Simulation summary

Within r²SCAN+rVV10, KPtH (I4/mmm, No. 139) is found to have an enthalpy of formation of -0.1 eV per atom.
Dion–Jacobson RbBiNb2O7 was studied in hybrid DFT (HSE06), where its high-frequency dielectric constant equals 4.08, its min ω_opt(Γ) equals 40 cm-1 and its highest Γ-point phonon frequency including LO–TO splitting equals 976 cm-1.
CaCd2P2 (P-3m1, No. 164) was studied in DFT-PBEsol, where its lowest optical-branch frequency at the BZ center (negative for an imaginary mode) equals 76.34 cm-1, its orientation-averaged phonon thermal conductivity at 300 K equals 3.492 W/(m·K), its κL perpendicular to c at 300 K equals 3.732 W/(m·K), its κL,c(300 K) equals 3.012 W/(m·K) and its isotropic average of the lattice thermal conductivity tensor at 300 K in the absence of isotopic disorder equals 3.540 W/(m·K).
Within DFT-PBE, GdHfN2 (Fd-3m, No. 227) is found to have a modulus of elasticity in shear of 144.4 GPa and a modulus of elasticity of 350 GPa.
Within DFT (r2SCAN), Sr2CuRhO6 (I4/m, No. 87) is found to have a site magnetic moment (max.) of 1.15 μB, a μ_0M_s of 0.39 T, an absolute spin polarisation at the Fermi level of 100 % and a lowest energy among non-FM spin configurations, referenced to FM of 9 meV per magnetic atom.
Within hybrid DFT (HSE06), orthorhombic Bi2Se3 (Pnma) is found to have a computed band gap of 1.5 eV. As measured, Bi2Se3 (rhombohedral alpha, R-3m) has a band gap of 0.35 eV.
antiperovskite Li3OBr (Pm-3m) was studied in DFT (r2SCAN), where its volumetric mass density equals 3.14 g cm⁻³, its energy above the convex hull of competing phases equals 40 meV/atom and its cohesive energy (E_coh) equals 3.63 eV per atom.
Within DFT (r2SCAN), SrTa2N2 (P-3m1, No. 164) is found to have a volumetric mass density of 10.95 g cm⁻³, an energy above the convex hull of competing phases of 285 meV/atom, a cohesive energy (E_coh) of 6.32 eV per atom and a N(EF) of 0.56 per eV per atom.
Within DFT (r2SCAN), LaGdAc2O6 (C2/m, No. 12) is found to have an atomic volume of 17 Å^3/atom.
Ta2NiC2 (I4/mmm, No. 139) was studied in DFT (r2SCAN), where its modulus of elasticity in shear equals 172.4 GPa and its modulus of elasticity equals 429 GPa.
Within r²SCAN+rVV10, Cd3Si13P12Cl10 (P31m) is found to have a computed smallest direct gap of 1.28 eV.
Ca7Zn4Ga4 (Immm, No. 71) was studied in r²SCAN+rVV10, where its volumetric mass density equals 3.69 g cm⁻³, its energy above the convex hull of competing phases equals 21 meV/atom, its cohesive energy (E_coh) equals 2.69 eV per atom and its N(EF) equals 0.59 per eV per atom.
GdMoC2 (P63/mmc) was studied in DFT (LDA), where its computed band gap equals 0.0 eV.
NaBa2IO6 (P21, No. 4) was studied in DFT-PBE, where its atomic volume equals 17 Å^3/atom.
Cs2NaTiF6 (R-3m, No. 166) was studied in DFT-PBE, where its volumetric mass density equals 4.04 g cm⁻³, its energy above the convex hull of competing phases equals -24 meV/atom and its cohesive energy (E_coh) equals 4.52 eV per atom.
Ti2Ni2Sn (P42/mnm) was studied in DFT (r2SCAN), where its magnetization M equals 0.0 Bohr magnetons per atom.
α-Ga was studied in DFT-PBEsol, where its atomic volume equals 19 Å^3/atom. Experimentally, Ga (Cmce) has a volume of 19.59 Å³/atom (diffraction).
NaLiCO3 (C2/m, No. 12) was studied in hybrid DFT (HSE06), where its computed band gap equals 6.8 eV.
KGa3Sn (I4mm, No. 107) was studied in DFT (r2SCAN), where its atomic volume equals 24 Å^3/atom.
LaSbSiO6 (P-31c, No. 163) was studied in hybrid DFT (HSE06), where its computed band gap equals 5.8 eV.
B1 LiF (+0.5% uniaxial strain along [001]) was studied in DFT-PBEsol (remark: doubtful), where its electron effective mass m* equals 0.88 m₀.
Ru5Ir (R32, No. 155) was studied in SevenNet-l3i5 (machine-learned potential), where its Hill-averaged shear modulus GH equals 92.94 GPa, its Young's modulus (Voigt–Reuss–Hill average) equals 254.0 GPa, its stiffness matrix element C11 equals 425.6 GPa, its stiffness matrix element C12 equals 261.0 GPa, its stiffness matrix element C13 equals 248.9 GPa and its stiffness matrix element C33 equals 492.1 GPa.
Within VASP (PBEsol with hybrid band edges), AlN, doped with 10^16.2 cm⁻³ Mg, grown at 900 °C with anion share 1 and 10^0 bar of hydrogen, annealed at 850 °C (remark: hydrogen from H2 or its compound with the anion, whichever gives it the lower chemical potential) is found to have an acceptor ionisation energy of 1.22 eV.
Within DFT (r2SCAN), CaMnS2 (R-3m, No. 166) is found to have an atomic volume of 20 Å^3/atom.
Within DFT-PBEsol, Al2CGe (P63/mmc) is found to have a lowest optical-branch frequency at the BZ center (negative for an imaginary mode) of 61.43 cm-1.
ScZnInO4 (R3m) (-2.4% uniaxial strain along [11-20], other dimensions held) was studied in DFT-PBEsol, where its energy relative to the unstrained structure equals 5.854 meV/atom and its longitudinal stress in uniaxial tension (+) or compression (−) equals -6.334 GPa.
Within DFT (r2SCAN), 3R-CuInO2 (remark: doubtful) is found to have a harmonic average of the effective mass of holes over crystal directions of 3.233 m₀.
Within r²SCAN+U, MnFeTi2O6 (P1) is found to have a volumetric mass density of 4.66 g cm⁻³ and an energy above the convex hull of competing phases of 0 meV/atom.
Within r²SCAN+rVV10, a free-standing 2D crystal of HfSnS2Se2 (P2/m, No. 10) (1 layer) is found to have a surface ionization energy of 6.5 eV.
RbPt4Sb2 (Cmcm, No. 63) was studied in r²SCAN+rVV10, where its volumetric mass density equals 11.61 g cm⁻³, its energy above the convex hull of competing phases equals 10 meV/atom, its cohesive energy (E_coh) equals 4.78 eV per atom and its N(EF) equals 0.59 per eV per atom.
Within optB86b-vdW, Ga2CO (P3m1) is found to have a DOS near EF (about ±0.2 eV) of 0.128 states/eV per atom.
MoO3 (P21/c, No. 14) was studied in r²SCAN+D4, where its m*_DOS,e equals 1.40 m₀, its minimum interband spacing to the next-higher band over near-edge electron states equals 0.02 eV, its electron effective mass in the lightest direction equals 0.72 m₀, its largest principal value of the conduction-band effective mass tensor equals 1.56 m₀, its CB to CB+1 separation ΔE at the CBM k-point equals 0.30 eV and its hole density-of-states effective mass equals 5.85 m₀.